## antifluorite Na2Se (space group Fm-3m)
GGA-PBEsol results
remark: doubtful: it includes the strain energy of another functional's geometry
E$_{f}$: -1.04 eV atom⁻¹
measured: formation enthalpy -343 kJ/mol (reaction calorimetry in liquid ammonia)

## Cd1 O4 Sn1 Zn2 (space group P3m1)
GGA-PBE results
E$_{f}$: -1.13 eV atom⁻¹

## I1 O3 Tl1 (space group R3m)
r²SCAN results
E$_{f}$: -0.56 eV atom⁻¹
measured: formation enthalpy -267.4 kJ/mol (298.15 K, evaluated thermochemical data)

## Mn1 Na1 O2 (space group I4$_{1}$/amd)
r²SCAN results
E$_{f}$: -2.04 eV atom⁻¹

## I1 Y1 (space group R-3m)
r2SCAN+rVV10 results
E$_{f}$: -1.10 eV atom⁻¹

## F6 La1 Pb1 Tl1 (space group P3)
GGA-PBEsol results
E$_{f}$: -2.99 eV atom⁻¹

## Ce1 Th1 (space group P4/nmm), non-spin-polarized
r²SCAN results
E$_{f}$: 0.03 eV atom⁻¹

## Cd1 Cs1 Sc1 Te3 (space group Cmcm)
r²SCAN results
E$_{f}$: -1.18 eV atom⁻¹

## Ga1 H6 Na3 (space group Cc)
r²SCAN results
E$_{f}$: -0.19 eV atom⁻¹

## AgF2 (space group Pbca)
HSE06 results
E$_{f}$: -1.17 eV atom⁻¹
measured: formation enthalpy -86 kcal/mol (298 K)

## Fe1 Mn1 O6 Pb2 (space group P4/mmm)
r²SCAN results
remark: doubtful: it includes the strain energy of another functional's geometry
E$_{f}$: -1.50 eV atom⁻¹

## Li1 Mg1 N1 (space group P4/nmm)
r2SCAN+rVV10 results
E$_{f}$: -0.71 eV atom⁻¹

## K4 Se4 Zr1 (space group P-43m)
r²SCAN results
E$_{f}$: -1.45 eV atom⁻¹

## ZrAl3-type Pd$_{3}$In (space group I4/mmm)
BEEF-vdW results
E$_{f}$: -0.46 eV atom⁻¹

## Zr3Cu4Cd (space group P4/mmm)
r²SCAN results
E$_{f}$: -0.09 eV atom⁻¹

## In1 Li3 N2 (space group Ia-3)
HSE06 results
E$_{f}$: -0.34 eV atom⁻¹

## Ba1 Ga2 Se4 (space group Cccm)
GGA-PBE results
E$_{f}$: -1.10 eV atom⁻¹

## Cl5 Cs2 In1 (space group Pnma)
r2SCAN+rVV10 results
E$_{f}$: -2.00 eV atom⁻¹

## Br1 Cl1 I1 (space group P2$_{1}$/c)
rev-vdW-DF2 results
E$_{f}$: -0.14 eV atom⁻¹

## Au1 F6 Sc1 (space group P-1)
r2SCAN+rVV10 results
E$_{f}$: -2.66 eV atom⁻¹

## Be3 Cu1 Eu2 Ge4 (space group P-4m2)
r²SCAN results
E$_{f}$: -0.39 eV atom⁻¹

## Rh8Pd4Te5 (space group I4/m)
r²SCAN results
E$_{f}$: -0.22 eV atom⁻¹

## Ac1 S1 Te2 (space group Cmcm)
optB86b-vdW results
E$_{f}$: -1.37 eV atom⁻¹

## F2 Ni1 (space group R-3m)
r2SCAN+U results
E$_{f}$: -2.21 eV atom⁻¹
measured: F2 Ni1 (P42/mnm): formation enthalpy -157.5 kcal/mol (298 K)

## K2FeO3 (space group P21/c)
r²SCAN results
E$_{f}$: -1.66 eV atom⁻¹

## Au1 In8 Pd1 (space group C222)
GGA-PBEsol results
remark: doubtful: it includes the strain energy of another functional's geometry
E$_{f}$: -0.15 eV atom⁻¹

## Mg2SBr2 (space group R-3m)
r2SCAN+rVV10 results
E$_{f}$: -1.70 eV atom⁻¹

## Cr2F5 (space group C2/c)
r²SCAN results
E$_{f}$: -2.93 eV atom⁻¹

## O8 Sn3 Ti1 (space group P3m1)
r²SCAN results
remark: doubtful: it includes the strain energy of another functional's geometry
E$_{f}$: -1.84 eV atom⁻¹

## Ag1 Au1 K2 O4 (space group Amm2)
r²SCAN results
E$_{f}$: -0.84 eV atom⁻¹

## Hg1 O4 W1 (space group I4$_{1}$/a)
HSE06 results
E$_{f}$: -1.47 eV atom⁻¹
measured: Hg1 O4 W1 (C2/c): formation enthalpy -937 kJ/mol (298 K)

## Cr3 Li2 O8 Ru1 (space group P4$_{3}$32)
r2SCAN+U results
E$_{f}$: -2.12 eV atom⁻¹